Simulation summary

Sc2MoN3 in C222 by r2SCAN → average volume per atom 10.8 A^3/atom
Na6Zn(SO4)4·2H2O in No. 2 by r2SCAN → electron occupation of the 2p subshell per oxygen atom 5.0, occupied O 2p band center relative to the valence band maximum -2.78 eV
Ti3Nb2 in No. 139, neutral H at an interstitial site, 25-atom cell by PBEsol → DOS within ~0.4 eV of E_F 1.416 states/eV per atom
BiGeSbO6 in No. 149 by r2SCAN → Ge quadrupolar coupling constant C_Q (absolute value) 6.93 MHz, highest ν_NQR(Ge) 1.16 MHz, EFG V_zz (Sb) 5.52 ×10²¹ V/m², (V_xx − V_yy)/V_zz at the Sb site 0.00, Sb quadrupolar coupling constant C_Q (absolute value) 72.4 MHz, highest ν_NQR(Sb) 21.7 MHz
Sr2Fe2OSe2F2 in No. 139, at 4 GPa by r2SCAN → lowest optical phonon frequency at Γ (imaginary shown as negative) 83.47 1/cm
junction between GaSb and MgSTe (50% Te) (substrate: GaSb(110)) by HSE06 with spin–orbit coupling (remark: this method failed a lab check: barrier for electrons) → conduction band offset E_c(second layer) − E_c(first layer) 0.469 eV
Sr2FeO3Br in P4/nmm, at 600 K by r2SCAN+U+rVV10 → frequency ω at which the normalized cumulative κ_L of 100 nm grains reaches 50% 72 1/cm, frequency ω at which the normalized cumulative κ_L of 100 nm grains reaches 90% 359 1/cm
orthorhombic perovskite SmFeO3 by HSE06 (remark: 4f moments left out) → largest magnitude of the magnetisation integrated over one Fe-centred atomic sphere 3.98 μ_B [experiment: ordered moment = 3.692 μB (single crystal, for Fe, single-crystal neutron diffraction at 300 K)]
V3N2 in R-3c, neutral N vacancy, 40-atom cell by BEEF-vdW → DOS within ~0.4 eV of E_F 0.701 states/eV per atom
CdGeO3 ilmenite in R-3, at 600 K by r2SCAN → third-order force as a percentage of the second-order force for classical thermal displacements 19, Γ_4ph as a percentage of Γ_total for heat-carrying phonons 13, percentage of lattice thermal conductivity from wave-like tunnelling 12
Nb3SiTe6 in Pnma by r2SCAN+rVV10 → intraband plasma frequency 1.18 eV, rms Fermi velocity ⟨v_F²⟩^(1/2) 2.02 ×10⁵ m/s, resistivity–mean free path product (ρλ) 76.7 ×10⁻¹⁶ Ω m², minimum plasma frequency 1.02 eV, largest principal value of ω_p 1.44 eV, best-axis ρλ 50.3 ×10⁻¹⁶ Ω m² [experiment: plasma energy = 1.18 eV (along a, at 300 K, by infrared spectroscopy, on a single crystal)]
HfVInC in No. 186 by r2SCAN → mean Bader effective charge Q_B of Hf 1.54 e, mean Bader effective charge Q_B of V 1.21 e, mean Bader effective charge Q_B of In -0.70 e, mean Bader effective charge Q_B of C -2.05 e
CaBi2InO6 in No. 146 by r2SCAN → elastic stiffness constant C15 1.6 GPa
TiPtIn in No. 189 by MACE-MPA-0 (machine-learned potential) → formation energy from the elements -0.57 eV per atom
MnVP2O7 in No. 5 by r2SCAN+U → EFG V_zz (Mn) 5.75 ×10²¹ V/m², (V_xx − V_yy)/V_zz at the Mn site 0.29, Mn quadrupolar coupling constant C_Q (absolute value) 45.9 MHz, highest ν_NQR(Mn) 13.5 MHz, EFG V_zz (V) 1.29 ×10²¹ V/m², (V_xx − V_yy)/V_zz at the V site 0.45
Ba3W2O9 in No. 167, vacancy on the W sublattice by HSE06 (remark: further charges may be stable) → donor level (+1/0) above E_v 1.66 eV, donor level (+1/0) below E_c 3.35 eV, acceptor level (0/-1) above E_v 2.22 eV, acceptor level (0/-1) below E_c 2.79 eV, double acceptor level (-1/-2) above E_v 2.86 eV, double acceptor level (-1/-2) below E_c 2.15 eV
TaNb2Mo2Rh in No. 107 by N12 → DOS within ~0.4 eV of E_F 0.720 states/eV per atom
h-BN, F at an interstitial site by DD-RSH-CAM (remark: further charges may be stable) → acceptor level (0/-1) above E_v 1.58 eV, acceptor level (0/-1) below E_c 5.16 eV
MgScO(BO3) in No. 26 by r2SCAN → calculated direct band gap 4.01 eV
In4P2AsSb in P3m1, (11-20) surface, 8.6 Å film by HSE06 → E_vac − E_VBM 5.36 eV
LaCo2Zn in No. 51 by r2SCAN with spin–orbit coupling → spin contribution to the magnetization 0.49 T
TaCuSi in No. 62 by r2SCAN → shear modulus μ 108 GPa, Young's modulus 276 GPa
NpZr3N6 in No. 148 by r2SCAN → ratio of bulk modulus to shear modulus 2.50, longitudinal speed of sound 6.63 km/s, transverse sound velocity 3.38 km/s, Debye velocity 3.79 km/s, θ_Debye 475 K, minimum lattice thermal conductivity 1.3 W m⁻¹ K⁻¹
PrPd2Si2 in I4/mmm by r2SCAN → imaginary part of the dielectric constant due to interband transitions at 3 eV 7.7, imaginary part of the dielectric constant due to interband transitions at 5 eV 7.6